Compound	Space group	Case	expt.	Method	Remark	Result
Al3 Cl1 K4 O12 Si3	No. 218	at 300 K	-	r2SCAN	-	median free path (heat carriers) 23 nm; median speed (heat carriers) 3.2 km/s; median lifetime (heat carriers) 8.7 ps
WCu5	R32	-	-	SevenNet-0 (machine-learned potential)	without LO-TO splitting	highest zone-center phonon frequency 232 cm-1
CsLiMnTe2	I-4m2	-	-	PBEsol	not the ground state	mean electron effective mass 1.23 m_e
SrNp(PO4)2	Cmce	-	-	r²SCAN+U	-	mean Bader basin volume (Sr) 16.2 Å³; mean Bader basin volume (Np) 15.7 Å³; mean Bader basin volume (P) 2.8 Å³; mean Bader basin volume (O) 14.9 Å³
Ge1 Na1 S3 Y3	No. 214	-	-	r2SCAN	-	shear modulus 47 GPa; Young's modulus 114 GPa
Ga1 La2 Rh4 Sn3	No. 115	-	-	r2SCAN	-	permittivity at 633 nm (ε1) 0.56; permittivity at 633 nm (ε2) 15
La2Ni3IrGa4	P-4m2	-	-	r2SCAN	-	absorption of a small sphere in water (400 to 700 nm) 19 μm²/μm³; absorption of a small sphere in water (700 to 1350 nm) 5.8 μm²/μm³
I-copper tungsten sulfide	-	-	band gap 2.1 eV (powder, diffuse reflectance)	DD-r²SCANH	-	calculated band gap 2.61 eV
Bi1 Br6 Cs1 Li2	No. 148	+0.5% biaxial strain in the (10-10) plane	-	PBEsol	without LO-TO splitting	highest zone-center phonon frequency 254 cm-1
In4 V5	No. 139	-	-	r2SCAN	-	density of states within about 0.2 eV of the Fermi level 0.555 states/eV per atom
RbMnVCl6	C2	-	-	r²SCAN+U+rVV10	-	site moments (Mn) 4.49 μB; site moments (V) 1.76 μB
HfZr4C5	I4/mmm	-	-	r2SCAN	-	mean Bader charge (Hf) 2.06 e; mean Bader charge (Zr) 2.00 e; mean Bader charge (C) -2.01 e